formula, space group, system, functional, result, measured
K2NaCu2Br6, C2/m, -, r2SCAN+U+rVV10, formation energy -1.20 eV per atom, -
AcAlRuO6, P-31c, -, r2SCAN shifted to the HSE06 gap, n_⊥c (λ = 589 nm) 2.50; refractive index for 589 nm light polarised parallel to the c-axis 2.40, -
NaDyTi2O6, Pmn21, (010) surface, DFT-r2SCAN, E_surf 1.05 J/m², -
Ba2Zn3Ga5, P-4m2, -, DFT-r2SCAN, interband ε_2 at 0.5 eV 71; interband ε_2 at 0.75 eV 42; interband ε_2 at 1 eV 26; interband ε_2 at 1.25 eV 20; interband ε_2 at 1.5 eV 22; interband ε_2 at 2 eV 21, -
TlBaScCl6, P-31c, -, r2SCAN+rVV10, formation energy -2.34 eV per atom, -
CsK3Au2P2, Pm, -, TASK, electron effective mass m* 0.41 mₑ, -
TiPo3O8, Ia-3, -, DFT-HSE06, average volume per atom 13.4 Å^3/atom, -
Zr4Fe2Ga5, P2/m, -, DFT-r2SCAN, V_zz(Fe) 5.16 ×10²¹ V/m²; Fe-site field-gradient asymmetry parameter 0.37, -
RbNaMoF6, P-31c, -, r2SCAN+U, molybdenum site moment 1.12 μ_B, -
Cs2RbCd2Br7, I4/mmm, -, r2SCAN+rVV10 shifted to the HSE06 gap, static refractive index n(0) 1.83; clamped-ion dielectric permittivity ε(∞) 3.36; real refractive index (589 nm) 1.89; birefringence in the long-wavelength limit 0.005; birefringence value (Δn) at λ = 589 nm 0.005; V-number 18, -
zinc-blende HgSe, F-43m, -, revPBE+D3, longitudinal acoustic velocity (v_L) 2.82 km/s; transverse sound velocity v_t 1.16 km/s; Debye temperature T_D 125 K, "Debye temperature 153 K (sphalerite, 0 K)"
barium zinc oxysulfide, Cmcm, -, B3LYP, average volume per atom 20.5 Å^3/atom, "volume 19.47 Å³/atom (240 K, diffraction)"
GdMg3, Fm-3m, -, DFT-r2SCAN, electronic density of states at the Fermi level N(E_F) 0.36 per eV per atom, -
filled skutterudite SrPt4Ge12, -, -, DFT-r2SCAN, density of states at the Fermi energy including spin-orbit interaction 0.48 per eV per atom, -
In2MnHf2S6, C2/m, -, LAK, largest single-site spin moment (m_max) 4.403 μ_B, -
MgNbFeCo, P4/mmm, 2 + 2 superlattice, DFT-PBEsol, ρ_calc 7.323 g/cm^3; average nearest-neighbor distance 2.553 Å; length of lattice vector a 4.212 Å; unit-cell parameter c 11.86 Å; average bond length from Co to its 8 closest atoms 2.582 Å; average bond length from Fe to its 8 closest atoms 2.569 Å, -
chalcopyrite CdSnP2, I-42d, -, evGW0@r2SCAN, computed widest band gap in the vicinity of the Fermi level 0.921 eV; computed energy separation between the highest filled and lowest empty states 0.921 eV, band gap 1.17 eV (chalcopyrite)
Sc3AgO, Cmcm, -, DFT-r2SCAN, magnetic moment per atom 0.07 μB/atom, -
Zn3MoO6, P63/mcm, -, DFT-r2SCAN, formation energy -1.50 eV per atom, -
Sr5Sb3O, I4/mcm, -, r2SCAN+rVV10, formation energy -1.67 eV per atom, -
C26H20N2O4S4, P-1, -, r2SCAN+rVV10, electron effective mass at 15° from the b axis 1.5 mₑ; conduction-band effective mass 15° off the bc-plane normal 7.4 mₑ, -
MgCu4Si2, R-3m, -, DFT-r2SCAN, Bader partial charge averaged over Mg sites 1.64 e; Bader partial charge averaged over Cu sites -0.24 e; Bader partial charge averaged over Si sites -0.33 e, -
Cd3GeO5, P4/nmm, (100) surface, DFT-r2SCAN, E_surf 0.97 J/m², -
Ca2Cu, Pnma, -, r2SCAN+rVV10, rms vibrational amplitude of calcium along a single axis at T = 0 K 0.060 Å; rms vibrational amplitude of copper along a single axis at T = 0 K 0.052 Å, -